With r²SCAN+U, we obtain for InWO2 [C2/m] a volume of 15 Å³/atom. Calculations on MgHg3SeTe3 [Cm] with SG4 yield a volume of 32 Å³/atom. With PBEsol, we obtain for K2InBr5 [C2] a volume of 39 Å³/atom. Calculations on CaCo4Ga8 [I4/mmm] with r2SCAN yield a volume of 14 Å³/atom. Calculations on rock-salt KCl [Fm-3m] with r²SCAN+rVV10, at 300 K with vibrations yield a volume of 31 Å³/atom. When it is measured, the volume is 31.08 Å³/atom (298 K, diffraction). Calculations on CsAgCdO2 [C2/m] with r²SCAN+rVV10 yield a volume of 20 Å³/atom. With rev-vdW-DF2, we obtain for Ge5S2Se3 [I4/mmm] a volume of 22 Å³/atom. With r²SCAN+rVV10, we obtain for RbLuCdTe3 [Cmcm] a volume of 34 Å³/atom.